DFT results

| Crystal | Space group | System | Functional | Remark | Result | experiment |
|---|---|---|---|---|---|---|
| GaCu2ScO4 | P-3m1 | - | PET-OMat-S+D3(BJ) (machine-learned potential) | - | lowest ω_opt(Γ) (< 0 if imaginary) 43.11 cm⁻¹; isotropic average of the lattice thermal conductivity tensor at 300 K 12.33 W/mK; in-plane (⊥ c) lattice thermal conductivity at 300 K 10.55 W/mK; κph ∥ c at 300 K 15.88 W/mK; average lattice thermal conductivity of the isotopically pure crystal at 300 K 12.48 W/mK | - |
| CaAg11Al | C2/m | - | r2SCAN | - | silver 4d occupation number per atom 9.9; Ag 4d-band center vs. EF (occupied states) -4.91 eV; aluminum 3p occupation number per atom 2.8; Al 3p-band center vs. EF (occupied states) -3.19 eV | - |
| Pu2NiCsSe4 | Cmcm | - | r2SCAN+rVV10 | - | theoretical energy gap for the semiconducting spin direction 1.57 eV | - |
| Y2PdAl6 | P-3m1 | - | r2SCAN | - | product of resistivity and electron mean free path along the least favourable axis 18.9 ×10⁻¹⁶ Ω m² | - |
| VTi3C2Sb2 | P3m1 | - | Eliashberg theory (on r2SCAN's linear response, with PBEsol's spin-orbit correction) | - | γ (r2SCAN, with SOC correction if any) 10.72 mJ/(mol K²); superconducting transition temperature from anisotropic Eliashberg theory in r2SCAN, including any correction for spin-orbit coupling 0.3 K; electron-phonon coupling strength 0.36; isotropic Eliashberg Tc 0.2 K; intrinsic London penetration depth from r²SCAN, with any correction for spin-orbit coupling 55 nm; ξ0 (clean limit, r2SCAN + any SOC correction) 2644 nm | - |
| Ga2MnSc6 | P-62m | - | r2SCAN | - | imaginary dielectric function ε2 (interband only) at 3 eV 12; imaginary dielectric function ε2 (interband only) at 5 eV 5.6 | - |
| Sn4Cu4Ca3 | Immm | - | r2SCAN | - | volume 21 Å^3/atom | - |
| ordered TaIrSn0.5Si0.5 | Pm | - | r2SCAN | - | volume 19 Å^3/atom | - |
| Sc5PSe4 | I4/m | - | HSE06 | - | theoretical band-gap energy 0.0 eV | - |
| zinc tin phosphide (ZnSnP2) | P-4m2 | biaxial ε∥ = +0.8%, (001) plane | PBEsol | - | lowest ω_opt(Γ) (< 0 if imaginary) 79.99 cm⁻¹; isotropic average of the lattice thermal conductivity tensor at 300 K 45.85 W/mK; in-plane (⊥ c) lattice thermal conductivity at 300 K 47.70 W/mK; κph ∥ c at 300 K 42.13 W/mK; average lattice thermal conductivity of the isotopically pure crystal at 300 K 54.58 W/mK | unstrained ZnSnP2 (I-42d): thermal conductivity 4.2 W/(m K) (polycrystal, 300 K, flash thermal diffusivity) |
| HoLi3Sb2 | P-3m1 | Fe replacing Li, defect at 2d (1/3, 2/3, 0.15), optimal synthesis conditions for its formation | r2SCAN with HSE06 band edges | further charges may be stable | defect formation energy at the valence band maximum (q = +2) 1.69 eV; defect formation energy at the valence band maximum (q = +1) 1.21 eV; defect formation energy at the valence band maximum (q = 0) 0.96 eV | - |
| Mg2SnF6 | P-31m | - | r2SCAN | - | in-plane (ab) hole effective mass 1.6 m_e; mh* along c 1.1 m_e | - |
| CoIrMoW | Pmmm | +2.4% biaxial strain in (001), no Poisson relaxation | HISS | - | DOS within ~0.2 eV of EF 0.354 states/eV per atom; average vF 8.093 10⁵ m/s; E_strained − E_unstrained 37.02 meV atom⁻¹; avg. in-plane stress (+ = tension) 17.32 GPa | - |
| CdCu2SiSe4 | Pmn21 | -1% axial strain in the [100] direction | DD-PBE0 | - | theoretical smallest valence-to-conduction band gap at the same k-point 1.333 eV | - |
| SnCdTl2S4 | I-42m | - | r2SCAN+rVV10 shifted to the HSE06 gap | - | theoretical absorption edge offset above Eg 1.32 eV; E_onset (direct absorption, α = 10/μm) 3.00 eV; α_dir(589 nm) 0.086 per μm; photovoltaic efficiency limit of a 0.5 μm film from direct optical transitions 5.8 % | - |
| NiTa | P4/nmm | - | HSE06 | - | Debye temperature (elastic) 363.5 K | - |